Crystal	Symmetry	Case	Functional	Remark	Result	expt.
orthorhombic Si1 Ti1	Cmmm, No. 65	-	DFT-PBEsol	-	density of states within about 0.2 eV of the Fermi energy 0.570 states/eV per atom; mean Fermi velocity ⟨vF⟩ 4.438 10⁵ m/s; Hill-averaged shear modulus GH 56.74 GPa; Young's modulus (Voigt–Reuss–Hill average) 150.5 GPa; Poisson's ratio (Hill) 0.327; longitudinal wave speed cL in a polycrystal 7.034 km/s	Si1 Ti1 (Pnma): Young's modulus = 214.84 GPa
CeIrAl4Ga2	P4/mmm	-	DFT-HSE06	-	cell volume per atom 18.2 Å^3/atom	-
rhombohedral Mg1 Ni4 O8	R3m, No. 160	-	r2SCAN+U	-	maximum local magnetic moment 1.67 Bohr magnetons; saturation magnetisation μ_0M_s 0.00 T; ferromagnetic stabilization energy relative to the lowest competing magnetic order -6 meV per magnetic atom	-
orthorhombic F2 S3 Sn1 Sr2	Pnma, No. 62	-	DFT-r2SCAN	-	Vzz at the Sr nucleus 2.93 ×10²¹ V/m²; strontium electric field gradient (EFG) asymmetry parameter 0.11; magnitude of the Sr quadrupole coupling constant 21.6 MHz; max. NQR freq. (Sr) 3.60 MHz; Vzz at the Sn nucleus -17.9 ×10²¹ V/m²; tin electric field gradient (EFG) asymmetry parameter 0.30	-
Cs3AuSi4	Pmmn	at 300 K	DFT-r2SCAN	-	median group velocity of heat-carrying phonons along the direction of lowest thermal conductivity 1.0 km/s; median lifetime of phonons carrying heat along the worst-conducting direction 22 ps	-
orthorhombic Fe2 O5 Sr2	Fmmm, No. 69	-	r2SCAN+U	-	bulk modulus B 122 GPa	-
tetragonal Cl2 Cu2 O5 Te2	P-4, No. 81	-	DFT-r2SCAN	-	me* (∥ ab) 38 m₀; electron mass parallel to the c-axis 16 m₀	-
orthorhombic As1 Cr1 O1 Si1	Pmc21, No. 26	at 600 K	DFT-r2SCAN	-	median heat-carrier MFP 7.1 nm; median heat-carrier speed 2.9 km/s; median τ of heat-carrying phonons 2.5 ps	-
triclinic As1 Cd1 Ge1 P1 Sn1	P1, No. 1	-	DFT-HSE06	without spin-orbit coupling	computed bandgap 0.06 eV	-
rhombohedral Al3 Ga3 In1 N7	R3m, No. 160	neutral Ga-on-Al antisite defect (site 3 of 3), 42-atom cell, from the pure elements	SevenNet-l3i5+D3(BJ) (machine-learned potential)	-	E_f 1.72 eV	-
triclinic C7H13ClOPdS	P-1, No. 2	-	r2SCAN+rVV10	-	shear modulus G 7.5 GPa; E 19.1 GPa; Poisson coefficient 0.27; calculated density 2.12 g/cm³; K 13.9 GPa; AU 0.90	-
hexagonal Au2 Ca1 Sc1 Si2	P-6m2, No. 187	-	DFT-r2SCAN	-	volume-specific absorption cross-section σ_abs/V of a small sphere in H₂O (400–700 nm) 13 μm²/μm³; volume-specific absorption cross-section σ_abs/V of a small sphere in H₂O (700–1350 nm) 7.8 μm²/μm³	-
orthorhombic Ir1 Mo1 Ta6 W4	Imm2, No. 44	-	SevenNet-l3i5 (machine-learned potential)	-	lowest zone-centre optic mode frequency (negative when imaginary) 50.82 cm⁻¹	-
orthorhombic Br5 In2 Mg1 Tl1	Cmc21, No. 36	-	r2SCAN+rVV10	-	Vzz at the Tl nucleus -10.2 ×10²¹ V/m²; thallium electric field gradient (EFG) asymmetry parameter 0.22; Vzz at the Mg nucleus -0.55 ×10²¹ V/m²; magnesium electric field gradient (EFG) asymmetry parameter 0.31; magnitude of the Mg quadrupole coupling constant 2.66 MHz; max. NQR freq. (Mg) 0.784 MHz	-
CaPbVCl6	P-31c	-	r2SCAN+U+rVV10	-	E_hull 39 meV per atom; calculated density 3.55 g/cm³; spin-orbit-corrected formation energy per atom -1.840 eV per atom	-
AgSO4	P-1	-1.5% biaxial strain in the (010) plane	DFT-PBEsol	without LO-TO splitting	highest optical phonon frequency at Γ 1070 cm⁻¹	unstrained AgSO4 (beta, monoclinic CuSO4-related, P21/c): highest zone-centre phonon = 1184 cm⁻¹ (powder, Raman spectroscopy)
monoclinic HfO2	-	complex of a native O interstitial and S incorporated on the O sublattice	PBE0	S_O–O_i(0) has rearranged away from the named sites	pair binding energy (positive means attraction) for S_{O}⁰ + O_{i}⁰ → (S_{O}-O_{i})⁰ 1.99 eV	-
CuInS2	Pna21	-	HSE06 + spin-orbit coupling	-	intrinsic Saa(900 K) -498 μV K⁻¹; undoped b-axis Seebeck coefficient at 900 K -495 μV K⁻¹; intrinsic Seebeck coefficient along the c axis at 900 K -527 μV K⁻¹	-
CaF2-type NiSi2	-	+2% biaxial strain in the (001) plane, other dimensions held	GFN1-xTB (tight binding)	-	lowest zone-centre optic mode frequency (negative when imaginary) 138.7 cm⁻¹	-
monoclinic Na5 P4 Sr1 Ta1	Cc, No. 9	-	DFT-r2SCAN	-	mean Bader atomic volume of sodium 10.8 Å3; mean Bader atomic volume of strontium 20.0 Å3; mean Bader atomic volume of tantalum 16.3 Å3; mean Bader atomic volume of phosphorus 45.4 Å3	-
double perovskite NaHoNiWO6	-	at 600 K	r2SCAN+U	-	frequency ω at which the normalized cumulative κL of 100 nm grains reaches 50% 57 cm⁻¹; frequency ω at which the normalized cumulative κL of 100 nm grains reaches 90% 205 cm⁻¹	-
trigonal Al1 As1 Ga3 N3	P3m1, No. 156	+2.4% shear strain between [1-100] and [11-20]	DFT-r2SCAN	-	density of states within about 0.2 eV of the Fermi energy 0.104 states/eV per atom; elastic strain energy 1.430 meV per atom; shear stress 1.660 GPa	-
trigonal Ga2 In2 P1 Sb3	P3m1, No. 156	-	DFT (LDA)	-	cell volume per atom 28.9 Å^3/atom	-
monoclinic Rh2 Sn1 Y2	C2/c, No. 15	-	DFT-r2SCAN	-	volume-specific absorption cross-section σ_abs/V of a small sphere in H₂O (400–700 nm) 16 μm²/μm³; volume-specific absorption cross-section σ_abs/V of a small sphere in H₂O (700–1350 nm) 5.7 μm²/μm³	-